MgHg2WN4 (#121) was studied in M11, where its computed band gap equals 6.05 eV.
CV2 (#164) (+3.6% shear strain between [0001] and [1-100]) was studied in AM05, where its computed band gap equals 0.00 eV. In the lab, unstrained VC0.5 (alloy, orthorhombic, Pbcn) shows a band gap of 0 eV (a metal, no gap).
Within WC, InGaAl2P4 (Amm2) is found to have a computed band gap of 1.33 eV.
Within HSE06, ordered Si0.4Ge0.6 (#160) (at 4.5 GPa) is found to have a computed band gap of 1.01 eV. Experimentally, Si0.4Ge0.6 (alloy, amorphous) has an optical gap of 1.41 eV (film, hydrogenated alloy).
Be2GaGeSiN5 (C2221) was studied in DD-RSH-CAM with spin-orbit coupling, where its computed band gap equals 5.36 eV.
Within HSE06+D3, 3R-Lu2CCl2 (at 2 GPa) is found to have a computed band gap of 1.71 eV.
Within HSE06, VIrSi (#216) is found to have a computed band gap of 1.15 eV.
La3P2Se (#12) was studied in HSEsol+SOC, where its computed band gap equals 0.00 eV.
LaBiGeN2O2 (#156) (on the lattice of LaLuGeN2O2) was studied in B3PW91, where its computed band gap equals 2.14 eV.
Within HSE06, ordered MgAl1.5In0.5Se4 (#166) is found to have a computed band gap of 2.02 eV.
Within HSE06, C2N2Te3 (#62) (at 0.5 GPa) is found to have a computed band gap of 2.25 eV.
Sr2SnO4 (P42/ncm) was studied in HSE06, where its computed band gap equals 4.61 eV. Experimentally, Sr2SnO4 (Cmce) has an optical gap of 4.6 eV (roughly, at an unstated temperature, by optical absorption).
Within optB88-vdW, Sc4In2AsTe (#65) is found to have a computed band gap of 0.00 eV.
Within r2SCAN+U, CoInF5 (#15) is found to have a computed band gap of 2.90 eV.
kotulskite (PdTe) was studied in HSE06, where its computed band gap equals 0.00 eV. In experiments on it, the band gap is 0 eV (a metal, no gap).
CaIn (#139) was studied in r²SCAN, where its computed band gap equals 0.00 eV.